First-principles data

Compound  Space group  Case  Functional  Mean atomic volume [A^3/atom]  experiment
monoclinic Fe₂ScSbS₅  P2₁/m  -  r²SCAN+rVV10  22.7  -
tetragonal Nb₂Co  I4/mcm  -  optB88-vdW  15.6  -
tephroite (Mn₂SiO₄)  -  -  BLYP  12.1  volume = 11.62 Å³/atom (diffraction)
NaNO2  Imm2  -  optB88-vdW  13.1  volume = 13.00 Å³/atom (30 K, diffraction)
orthorhombic Ca₂Ga₂Se₂S₃  Pbca  -  r2SCAN  24.8  -
TiZn5Sb  P4/mmm  -  LDA  16.4  -
cubic Xe  Fm3̄m  -  rVV10  54.4  -
B1 CdO  -  -2.4% uniaxial strain along [001]  r²SCAN+D3(BJ)  12.8  unstrained CdO (Fm-3m): volume = 12.94 Å³/atom (diffraction)
rhombohedral InGa₂Al₄N₇  R3m  -  PET-MAD-S 1.6 (machine-learned potential)  11.4  -
orthorhombic FeO  Immm  -  r²SCAN+U  10.2  FeO (R-3m): volume = 10.07 Å³/atom (8 K, diffraction)
Al3N2As  I-4m2  -  SG4  13.6  -
FePt9Cu2  P4/mmm  -  PBEsol  14.2  -
tetragonal LiGdF₄  I4₁/a  -  PBE+D3  12.5  -
Cs2SnI3Cl  Immm  -  r²SCAN+rVV10  46.5  -
rhombohedral RbOsBr₆  R3̄m  at 1 GPa  PET-OMat-S (machine-learned potential)  34.9  -
monoclinic RbTaO₃  -  -  r2SCAN  16.7  volume = 16.53 Å³/atom (diffraction)
D022 VAl₃  -  -  r2SCAN  14.4  -
monoclinic CsSc₅S₈  C2/m  -  r2SCAN  23.1  -
orthorhombic La₄Ir₃Si  Pmm2  at 3 GPa  PET-OMAD-S (machine-learned potential)  23.3  -
Ti5CN4  I4/m  -  r2SCAN  9.6  -
tetragonal CdZn₂HgSe₄  I4̄  -  Stillinger-Weber (force field)  25.2  -
wurtzite MgSe  P6₃mc  +0.75% uniaxial strain along [1-100]  HSE06  26.3  -
CaSn₀.₅Zr₀.₅O₃  Pnma  substitutionally disordered alloy  r2SCAN  12.6  -
orthorhombic C₂HCl₅  Pnma  at 2 GPa  r²SCAN+D4  18.7  -
orthorhombic In₂HfO₅  Pnma  -  PBE0  12.8  -
cubic Ba₄NpZr₃O₁₂  Im3̄m  -  r²SCAN+U  15.5  -
γ-CuTi-type TiAg  -  -  r2SCAN  17.1  TiAg (P4/mmm): volume = 17.17 Å³/atom (diffraction)
cubic Ba₂MgPuO₆  Fm3̄m  -  r2SCAN  14.5  -
CoNiCuAl2  P3m1  at 12 GPa  PBEsol  12.0  -
monoclinic Ti₄TaNbMo₆  Cm  -  SOGGA  15.7  -
hexagonal PdSn  P6₃/mmc  -  SevenNet-l3i5 (machine-learned potential)  20.8  PdSn (Pnma): volume = 18.74 Å³/atom (diffraction)
rhombohedral Ta₂Cr₃Co  R3̄m  -  MACE-MPA-0 (machine-learned potential)  13.6  -